Reported measurements

Q: What volume of the conventional unit cell has been measured for NiTe2 (P-3m1, 3 atoms per cell, 295 K, powder X-ray diffraction)?
A: 67.77 Å³, or 22.59 Å³ per atom.

Q: What volume of the conventional unit cell has been measured for FeCu4BiPbS6 (Pmc21, 26 atoms per cell, diffraction)?
A: 505.9 Å³, or 19.46 Å³ per atom.

Q: What volume of the conventional unit cell has been measured for Be (α, hP2, P63/mmc, 2 atoms per cell, 298 K)?
A: 16.22 Å³, or 8.11 Å³ per atom.

Q: What volume of the conventional unit cell has been measured for Mg2B4Ru5 (Pbam, 22 atoms per cell, diffraction)?
A: 247.4 Å³, or 11.25 Å³ per atom.

Q: What volume of the conventional unit cell has been measured for ZnFe2O4 (franklinite, spinel, Fd-3m, 56 atoms per cell)?
A: 599.1 Å³, or 10.70 Å³ per atom.

Q: What volume of the conventional unit cell has been measured for KF (sodium chloride structure, Fm-3m, Z = 4, 298 K)?
A: 151.4 Å³, or 18.93 Å³ per atom.

Q: What volume of the conventional unit cell has been measured for CaTl3 (L1_2, Pm-3m, 4 atoms per cell)?
A: 110.3 Å³, or 27.58 Å³ per atom.

Task: give the experimental result for NbFe2 (P63/mmc, 12 atoms per cell, 300 K, powder XRD).
Answer: volume of the conventional unit cell 160.4 Å³, or 13.37 Å³ per atom

Q: What volume of the conventional unit cell has been measured for Y2Fe17 (Th2Ni17 type, P63/mmc, Z = 2)?
A: 515.7 Å³, or 13.57 Å³ per atom.

Q: What volume of the conventional unit cell has been measured for InI2 (Pnna, Z = 8, diffraction)?
A: 1032 Å³, or 42.98 Å³ per atom.

Q: What volume of the conventional unit cell has been measured for Ag2O (anti-CdI2 type, P-3m1, 3 atoms per cell, high-temperature/high-pressure form)?
A: 40.38 Å³, or 13.46 Å³ per atom.

Task: give the experimental result for Er2CoGa8 (Ho2CoGa8 type, P4/mmm, 11 atoms per cell).
Answer: volume of the conventional unit cell 192.9 Å³, or 17.53 Å³ per atom

Q: What volume of the conventional unit cell has been measured for RbCuCl3 (Pbcn, Z = 4, diffraction)?
A: 512.5 Å³, or 25.63 Å³ per atom.

Q: What volume of the conventional unit cell has been measured for AgH5C3S2O (P21/c, 48 atoms per cell, 100 K, diffraction)?
A: 593.2 Å³, or 12.36 Å³ per atom.

Q: What volume of the conventional unit cell has been measured for NbO2 (tetragonal, I41/a, 96 atoms per cell)?
A: 1117 Å³, or 11.64 Å³ per atom.

Task: give the experimental result for PdRhO2 (R-3m, hexagonal axes, Z = 3, powder X-ray diffraction).
Answer: volume of the conventional unit cell 142.9 Å³, or 11.91 Å³ per atom

Q: What volume of the conventional unit cell has been measured for LiAl (Fd-3m, Z = 8)?
A: 257.3 Å³, or 16.08 Å³ per atom.

Q: What volume of the conventional unit cell has been measured for C10H9BrO2 (P-1, 44 atoms per cell, 150 K, diffraction)?
A: 476.1 Å³, or 10.82 Å³ per atom.

Task: give the experimental result for Cs2TiAg2S4 (P42/mcm, 18 atoms per cell, 153 K, diffraction).
Answer: volume of the conventional unit cell 492.3 Å³, or 27.35 Å³ per atom

Task: give the experimental result for AlPO4 (cubic high-temperature, F-43m, 24 atoms per cell, 1320 K).
Answer: volume of the conventional unit cell 374.3 Å³, or 15.60 Å³ per atom

Q: What volume of the conventional unit cell has been measured for ZnCr2O4 (cubic spinel, Fd-3m, 56 atoms per cell, single crystal, 300 K, X-ray diffraction)?
A: 578.4 Å³, or 10.33 Å³ per atom.

Task: give the experimental result for NdFe4P12 (Im-3, 34 atoms per cell, diffraction).
Answer: volume of the conventional unit cell 476.1 Å³, or 14.00 Å³ per atom

Task: give the experimental result for C6H4O (C2, Z = 8, 296 K, diffraction).
Answer: volume of the conventional unit cell 849.6 Å³, or 9.65 Å³ per atom

Q: What volume of the conventional unit cell has been measured for GdAl3B4O12 (R32, hexagonal axes, 60 atoms per cell, diffraction)?
A: 543.7 Å³, or 9.06 Å³ per atom.